First-principles data

r²SCAN predicts that Mg3CdSe4 (P-43m) has a lattice thermal conductivity at 300 K, averaged over x, y and z of 9.337 W m-1 K-1 and a directionally averaged lattice thermal conductivity at 300 K without isotope scattering of 9.780 W m-1 K-1. PET-OMAD-S (machine-learned potential) gives Cd2MgS2Se (Imm2) a lattice thermal conductivity at 300 K, averaged over x, y and z of 6.768 W m-1 K-1 and a directionally averaged lattice thermal conductivity at 300 K without isotope scattering of 6.932 W m-1 K-1. PET-MAD-S 1.6 (machine-learned potential) predicts that A-type Y2O3 (P-3m1) has a lattice thermal conductivity at 300 K, averaged over x, y and z of 5.296 W m-1 K-1, a lattice thermal conductivity perpendicular to the c axis at 300 K of 5.284 W m-1 K-1, a c-axis κ_lat at 300 K of 5.322 W m-1 K-1 and a directionally averaged lattice thermal conductivity at 300 K without isotope scattering of 5.299 W m-1 K-1. In experiments on Y2O3 (Ia-3), the thermal conductivity is 13.4 W/(m K) (single crystal, undoped). In experiments on Y2O3 (bixbyite, Ia-3), the thermal conductivity is 13.6 W/(m K) (298 K). In experiments on Y2O3 (cubic, Ia-3), the thermal conductivity is 14 W/(m K) (polycrystal, 300 K). PET-OMAD-S (machine-learned potential) gives ordered Cd0.5Hg0.5Te (P3m1) a lattice thermal conductivity at 300 K, averaged over x, y and z of 1.291 W m-1 K-1, a lattice thermal conductivity perpendicular to the c axis at 300 K of 1.323 W m-1 K-1, a c-axis κ_lat at 300 K of 1.225 W m-1 K-1 and a directionally averaged lattice thermal conductivity at 300 K without isotope scattering of 1.296 W m-1 K-1. r²SCAN gives CdZn4S4Te (R3m) (remark: doubtful) a lattice thermal conductivity at 300 K, averaged over x, y and z of 8.160 W m-1 K-1, a c-axis κ_lat at 300 K of 5.529 W m-1 K-1 and a directionally averaged lattice thermal conductivity at 300 K without isotope scattering of 8.470 W m-1 K-1. r²SCAN gives B4SbAs3 (P-43m) a lattice thermal conductivity at 300 K, averaged over x, y and z of 330.4 W m-1 K-1 and a directionally averaged lattice thermal conductivity at 300 K without isotope scattering of 395.5 W m-1 K-1. r²SCAN predicts that NaGaSiO4 (I-4) has a lattice thermal conductivity at 300 K, averaged over x, y and z of 3.175 W m-1 K-1, a lattice thermal conductivity perpendicular to the c axis at 300 K of 3.042 W m-1 K-1, a c-axis κ_lat at 300 K of 3.441 W m-1 K-1 and a directionally averaged lattice thermal conductivity at 300 K without isotope scattering of 3.178 W m-1 K-1. PET-MAD-S 1.6+D3(BJ) (machine-learned potential) predicts that Ga2AlAs3 (P3m1) has a lattice thermal conductivity at 300 K, averaged over x, y and z of 35.50 W m-1 K-1, a lattice thermal conductivity perpendicular to the c axis at 300 K of 38.09 W m-1 K-1, a c-axis κ_lat at 300 K of 30.32 W m-1 K-1 and a directionally averaged lattice thermal conductivity at 300 K without isotope scattering of 36.06 W m-1 K-1. PET-OMat-S (machine-learned potential) predicts that silicon carbide (SiC) (Imm2) ((100) in-plane biaxial strain of +0.8%) has a lattice thermal conductivity at 300 K, averaged over x, y and z of 207.6 W m-1 K-1 and a directionally averaged lattice thermal conductivity at 300 K without isotope scattering of 224.5 W m-1 K-1. Experiment gives unstrained SiC (6H, P63mc) a thermal conductivity of 5 W/(cm K). PET-OMAD-S (machine-learned potential) predicts that HgZnS2 (R3m) has a lattice thermal conductivity at 300 K, averaged over x, y and z of 2.235 W m-1 K-1, a lattice thermal conductivity perpendicular to the c axis at 300 K of 2.476 W m-1 K-1, a c-axis κ_lat at 300 K of 1.754 W m-1 K-1 and a directionally averaged lattice thermal conductivity at 300 K without isotope scattering of 2.273 W m-1 K-1. r²SCAN gives cadmium cyanamide (CdCN2) (R-3m) a lattice thermal conductivity at 300 K, averaged over x, y and z of 7.351 W m-1 K-1, a lattice thermal conductivity perpendicular to the c axis at 300 K of 6.415 W m-1 K-1 and a directionally averaged lattice thermal conductivity at 300 K without isotope scattering of 7.418 W m-1 K-1. r²SCAN gives wurtzite gallium antimonide (P63mc) a lattice thermal conductivity at 300 K, averaged over x, y and z of 30.54 W m-1 K-1, a lattice thermal conductivity perpendicular to the c axis at 300 K of 31.05 W m-1 K-1, a c-axis κ_lat at 300 K of 29.53 W m-1 K-1 and a directionally averaged lattice thermal conductivity at 300 K without isotope scattering of 31.20 W m-1 K-1. Experiment gives GaSb (F-43m) a thermal conductivity of 32 W/(m K) and a thermal conductivity of 40 W/(m K) (300 K). Experiment gives GaSb (zincblende, F-43m) a thermal conductivity of 0.35 W/(cm K), or 35 W/(m K) (300 K).